(001) Ag2 In2 S1 Te3 surface (C2)
functional: r²SCAN+rVV10
surface energy per unit area: 0.43 J/m²

K1 Li1 O3 Pb1 (P21/m)
functional: r2SCAN
EFG V_zz (K): -2.26 ×10²¹ V/m²
EFG asymmetry parameter η at the K site: 0.31
magnitude of C_Q(K): 3.30 MHz
highest-frequency K NQR line: 1.68 MHz
EFG V_zz (Li): -0.084 ×10²¹ V/m²
EFG asymmetry parameter η at the Li site: 0.23

Mo1 Ni2 P4 W1 (P-6m2)
functional: r2SCAN
average Bader volume per W atom: 13.9 Å^3
average Bader volume per Mo atom: 13.6 Å^3
average Bader volume per Ni atom: 9.8 Å^3
average Bader volume per P atom: 15.0 Å^3

(001) Pt1 U1 surface (Cmcm), 6.0 Å film
functional: BEEF-vdW
remark: doubtful
E_vac − E_F: 3.83 eV

CaAg8Zn2 (C2/m)
functional: r2SCAN
magnitude of C_Q(Zn): 4.94 MHz
highest-frequency Zn NQR line: 1.45 MHz

O8 Sr1 V4 (C2/m)
functional: r²SCAN+U
V/N: 13.6 Å3/atom

Ca3 S1 Te2 (P-3m1)
functional: HSE06
calculated E_g: 2.16 eV

Au4 Fe3 (I4/mmm)
functional: r²SCAN + spin-orbit coupling
magnetic anisotropy energy density: 1.34 MJ/m³
magnetic anisotropy energy (MAE): 0.30 meV per magnetic atom
magnetic anisotropy field H_K: 3.4 T
dimensionless magnetic hardness (κ): 1.30
theoretical limit of the magnetic energy product (BH)_max: 198 kJ/m³
spin contribution to the magnetization: 1.00 T

Ti4PtGa (I422), +2.4% biaxial strain in the (110) plane
functional: r2SCAN
strain perpendicular to the (110) plane: -3.511 %

Mg1 O3 Si1 (R3c)
functional: PBEsol
bulk modulus B: 231 GPa
measured: Mg1 O3 Si1 (perovskite type, Pnma): bulk modulus = 260 GPa

YOF (P21/c), interstitial O
functional: r²SCAN with HSE06 band edges
number of singly occupied orbitals in the +2 charge state: 0.00
number of singly occupied orbitals in the +1 charge state: 1
number of singly occupied orbitals in the 0 charge state: 0.00
number of singly occupied orbitals in the -2 charge state: 0.00

C4 Nb1 Ti2 W1 (R-3m), V_W×, 32-atom cell, from the pure elements
functional: r2SCAN
defect formation energy: 3.57 eV

Ga2 Rh2 Sr1 (P4/nmm)
functional: r2SCAN
ρλ figure of merit along the worst transport axis: 41.9 ×10⁻¹⁶ Ω m²

In2 O16 Rb2 Te6 (P-1), H_i
functional: r²SCAN with HSE06 band edges
(+1/0) thermodynamic transition level above the valence band edge: 2.84 eV
(+1/0) thermodynamic transition level below the conduction band edge: 1.47 eV

Mg1 O5 Si2 (Cmcm)
functional: HSE06+BSE
binding energy E_b of the lowest-energy direct exciton: 0.938 eV
E_X (lowest bright state): 5.959 eV
BSE refractive index at 589 nm: 1.734

Cl6 Cs1 Hg1 Tl1 (P312)
functional: HSE06
calculated minimum direct energy gap: 3.39 eV
calculated electronic band gap E_g with SOC included: 3.34 eV
calculated min. direct gap (incl. SOC): 3.37 eV

triclinic CaGe2O5
functional: r2SCAN
elastic stiffness constant C44: 71.2 GPa
elastic stiffness constant C55: 67.3 GPa
elastic stiffness constant C66: 80.6 GPa
elastic stiffness constant C14: -5.9 GPa
elastic stiffness constant C15: 41.6 GPa
elastic stiffness constant C16: -40.4 GPa

Al1 La1 Rh2 Ti1 (I-4m2)
functional: r2SCAN
R(450 nm): 56 %
R(550 nm): 51 %
R(633 nm): 50 %
R(650 nm): 51 %

amorphous SiO2, Be on Si's site, mean over sites
functional: HSE06
remark: this method missed its lab check; a learned potential made the glass; HSE06 spreads holes too much in silica; often inside a band
vertical (Franck–Condon) 0 → -1 transition level above the VBM: 7.03 eV
0 → -1 charge transition level below the conduction band bottom, atoms fixed in the relaxed structure of charge state 0: 0.46 eV

(100) Cl2 Li1 Rb1 surface (P4/nmm), 9.4 Å film
functional: r²SCAN+rVV10
calculated direct gap E_g,dir: 5.703 eV

a-Se-Te-Si (32 at.% Te and 5 at.% Si, balance Se)
functional: r²SCAN+rVV10
remark: a learned potential made the glass
mass density ρ_m: 4.74 g/cm^3

Cu9 Ni2 Pd1 (P4/mmm)
functional: r2SCAN
elastic stiffness constant C11: 214 GPa
elastic stiffness constant C12: 155 GPa
elastic stiffness constant C13: 158 GPa
elastic stiffness constant C33: 208 GPa
elastic stiffness constant C44: 87.8 GPa
elastic stiffness constant C66: 89.5 GPa

ZnInCrS4 (Imma), at 300 K
functional: r2SCAN
single-grain lattice thermal conductivity κ_l (a axis, 100 nm grain): 4.2 W/m·K
lattice thermal conductivity κ_L of an individual 100 nm crystallite along the b axis: 3.4 W/m·K
single-grain lattice thermal conductivity κ_l (c axis, 100 nm grain): 3.1 W/m·K

Ga5 Sb3 Se3 (Pmm2)
functional: r²SCAN+SOC
calculated E_g: 0.40 eV

Ga1 La4 Pd12 (Im-3m)
functional: r2SCAN
Re(ε) at 633 nm: 9.7
imaginary part of the relative permittivity at 633 nm: 16

Mg2 Tl1 (P-62m)
functional: r2SCAN
DOS(E_F) (with SOC): 0.34 per eV per atom

Fe5 Ni1 Pd1 Pt1 (Amm2)
functional: EAM (force field)
G_H: 43.79 GPa
Hill-averaged Young's modulus: 119.6 GPa
Hill-averaged Poisson ratio: 0.366
polycrystalline P-wave velocity: 4.360 km/s
speed of sound (shear waves, polycrystal): 2.005 km/s
Debye temperature Θ_D from the average sound velocity: 292.3 K

Ba1 Bi1 Pt2 Sb1 (P21/m)
functional: r²SCAN+rVV10
Drude plasma energy ħΩ_p: 3.98 eV
root-mean-square Fermi velocity: 5.37 ×10⁵ m/s
resistivity–mean free path product (ρλ): 17.8 ×10⁻¹⁶ Ω m²
smallest principal plasma frequency: 2.44 eV
largest principal plasma frequency: 4.63 eV
resistivity × MFP along the best axis: 13.6 ×10⁻¹⁶ Ω m²

In2 Se3 Zr1 (P21/m), 2D sheet, 1 layer
functional: rVV10
cleaving energy: 0.53 J/m²

CuAu-type InCuS2
functional: HSE06
E_form: -0.64 eV/atom
measured: InCuS2 (I-42d): formation enthalpy = -222 kJ/mol (from 902 to 1,110 K, by Knudsen-cell mass spectrometry)

Ba1 O6 Te1 Ti1 (P-31c)
functional: HSE06
calculated E_g: 4.27 eV

Ba1 Pd1 Se3 Th1 (Cmcm)
functional: r²SCAN+rVV10
m_e*: 1.50 m0